Task: estimate the DFT-r2SCAN result for Sc3Si [P42/n].
Answer: saturation magnetic polarisation Js 0.17 T and spin polarization at EF 3 %

Q: What does r2SCANh give for strontium aluminate [C2]?
A: The cell volume per atom is 13.7 A^3/atom.
Experimentally, SrAl2O4 (P21) has a volume of 13.71 Å³/atom (diffraction).

Q: What does BLYP give for gray As [R-3m] (remark: it relaxed far from the starting structure; from a calculation that gave no moduli)?
A: The c11 is 46.1 GPa, the c12 is 8.6 GPa, the c13 is 0.0 GPa, the c33 is 0.1 GPa, the c44 is 0.0 GPa and the c66 is 18.8 GPa.
When it is measured, the C11 is 130 GPa (trigonal, single crystal, 298 K), the C12 is 19.7 GPa (α-As), the C13 is 64.3 GPa (trigonal, single crystal, 298 K), the C33 is 58.7 GPa (single crystal, ultrasonic pulse echo), the C44 is 22.6 GPa (α-As) and the C66 is 50 GPa (single crystal, ultrasonic pulse echo).

Q: What does r2SCAN with HSE06 band edges give for interstitial Cu in Cu2O3 [Fdd2] (remark: further charges may be stable)?
A: The charge-state transition level (+3/+2) under the CBM is 1.01 eV.

Task: estimate the r2SCAN+rVV10 result for C9H21P [P-1].
Answer: effective electron mass at 16° to the [10−1] direction 1.2 m₀, electron effective mass at 15° from the b axis 2.1 m₀ and effective electron mass at 33° to the [111] direction 3.4 m₀

Task: estimate the DFT-r2SCAN result for Ba3LaAl8 [R3m].
Answer: position of the reflectivity dip 570 nm and reflectance at the dip 56 %

Q: What does derived from AMSET without the carriers' screening of phonons (r2SCAN's bands fitted to HSE06's, with spin-orbit coupling), and from the phonons' Boltzmann equation (r2SCAN+rVV10) give for ZnAl2Se2S2 [C2]?
A: The peak p-type ZT at 600 K with the lattice thermal conductivity scaled from 300 K is 0.104.

Task: estimate the r2SCAN+rVV10 shifted to the HSE06 gap result for C8H4N2 [Pmn2_1].
Answer: index of refraction for a-polarized light (589 nm) 1.93, refractive index nb at 589 nm 1.65 and refractive index along the c axis at 589 nm 2.05

Q: What does DFT-r2SCAN give for pyrochlore ytterbium stannate?
A: The band-gap shift per unit pressure is 5.8 meV/GPa, the computed dE_g/d ln V is -1.08 eV, the computed dE_g^dir/d ln V is -1.08 eV, the volume scaling exponent of the magnetic moment is 0.04 and the bulk modulus is 186 GPa.
In the lab, Yb2Sn2O7 (Fd-3m) shows a bulk modulus of 192.2 GPa (powder, ultrasonic resonance).

Task: estimate the DFT-r2SCAN result for Y5Si [C2/m].
Answer: lowest q = 0 optical phonon frequency ν_opt (minus sign if imaginary) 30.34 cm⁻¹

Task: estimate the r2SCAN+rVV10 result for KAg2SbS4 [I-42m].
Answer: 5p-projected electron count per Sb site in the occupied bands 2.5, 3p-projected electron count per S site in the occupied bands 4.8 and normalized first moment of the occupied S 3p projected density of states about the VBM -3.29 eV

Task: estimate the DFT-r2SCAN result for V2Pd5Au [Pbam].
Answer: absolute local spin moment on V including SOC 2.06 μ_B

Q: What does DFT-HSE06 give for MgNiSn2O6 [R3] (ferromagnetic)?
A: The magnetic moment per atom is 0.20 μB per atom.

Task: estimate the DFT-r2SCAN result for Nb2Co3Zn [P6_3/mmc].
Answer: Curie point Tc 1030 K, MFA critical temperature Tc 1570 K, TCW 1570 K and magnon energy bandwidth 596 meV

Q: What does r2SCAN+D4 give for hexagonal gallium(II) sulfide (+1.5% [11-20] uniaxial strain, lateral dimensions fixed)?
A: The directionally averaged hole effective mass (harmonic mean) is 0.555 m₀.

Task: estimate the DFT-r2SCAN result for CaSc3Ru2 [P4/mmm].
Answer: DOS at the Fermi level 0.54 per eV per atom

Task: estimate the r2SCAN+rVV10 result for TaN(10-11) [P-6m2]/rhombohedral MoS2(0001).
Answer: minimum atom–atom distance between film and substrate 2.39 angstrom and interface dipole potential -0.81 eV

Task: estimate the DFT-r2SCAN result for La3Pt2Sn4 [C2/m].
Answer: La 5d partial density of states at the Fermi level per eV per La atom 0.52, La 4f partial density of states at the Fermi level per eV per La atom 0.073, Pt 5d partial density of states at the Fermi level per eV per Pt atom 0.24, Sn 5s partial density of states at the Fermi level per eV per Sn atom 0.017 and Sn 5p partial density of states at the Fermi level per eV per Sn atom 0.34

Q: What does DFT (LDA) give for MgAg2GeS4 [I-42m]?
A: The lowest q = 0 optical phonon frequency ν_opt (minus sign if imaginary) is 41.50 cm⁻¹.

Task: estimate the DFT-HSE06 result for rubidium lead tribromide [Cmcm].
Answer: computed direct gap Eg^dir 3.64 eV, computed band gap with SOC 2.75 eV and computed minimum vertical band gap in the presence of SOC 2.82 eV

Task: estimate the DFT-HSE06 result for G-lanthanum disilicate.
Answer: computed direct gap Eg^dir 6.94 eV and computed band gap with SOC 6.94 eV

Q: What does DFT-r2SCAN give for Mg2GaO2(BO3) [Pbam]?
A: The Fröhlich polaron constant α of conduction electrons is 1.75, the electron polaron binding energy is 148 meV, the effective mass of the electron polaron is 0.56 m₀ and the mean LO phonon frequency ωLO is 83 meV.

Task: estimate the r2SCAN+rVV10 result for rock salt cerium antimonide.
Answer: 5d-projected electron count per Ce site in the occupied bands 1.9, Ce 4f-band center vs. EF (occupied states) -0.16 eV, 5s-projected electron count per Sb site in the occupied bands 1.5, Sb 5s-band center vs. EF (occupied states) -8.57 eV and 5p-projected electron count per Sb site in the occupied bands 3.7

Q: What does rev-vdW-DF2 give for Ta3Sb [Pm-3n]?
A: The N(E) within ~0.4 eV of EF is 0.545 states/eV per atom.

Task: estimate the PBEsol+DMFT result for MnAgIn2Te4 [I-42m] ((001)-plane biaxial strain: +3%, cell clamped out of plane).
Answer: largest screened d-shell local moment in the paramagnetic phase 4.086 μ_B and maximum instantaneous local moment of a d shell 4.147 μ_B

Task: estimate the DFT-PBEsol result for VFeSb [F-43m].
Answer: largest normal-mode wavenumber at the simulation cell's Brillouin-zone center 331.2 cm⁻¹

Task: estimate the r2SCAN+rVV10 result for Ba2NBr [R3m].
Answer: energy above the convex hull 6 meV per atom, cohesive energy 4.18 eV/atom and volumetric mass density 5.38 g/cm³

Q: What does DFT-r2SCAN give for Mn2Ni3Si [P6_3/mmc]?
A: The avg. Bader charge (Mn) is 0.75 e, the avg. Bader charge (Ni) is -0.55 e and the avg. Bader charge (Si) is 0.17 e.

Q: What does DFT-r2SCAN give for Ba2ZnMoN4 [Pmmn]?
A: The electron effective mass me* along the b direction is 0.44 m₀, the electron m* (∥ a) is 0.73 m₀ and the conduction-band effective mass along c is 3.6 m₀.

Q: What does DFT-HSE06 give for a neutral Pt interstitial in Pt5AlSn [P4/mmm] (28-atom cell, from the pure elements) (remark: doubtful: it includes the strain energy of another functional's geometry)?
A: The defect formation energy is 0.24 eV.

Q: What does DFT-PBEsol give for defect chalcopyrite cadmium aluminum selenide (+0.8% (001) biaxial strain)?
A: The cell volume per atom is 25.5 A^3/atom.
As measured, unstrained CdAl2Se4 (I-4) has a volume of 25.20 Å³/atom (diffraction).

Q: What does DFT-HSE06 give for C2S [Pbam]?
A: The min[E_CB2(k) − E_CB1(k)] for k near the CBM (HSE06, up to 5 eV) is 1.06 eV.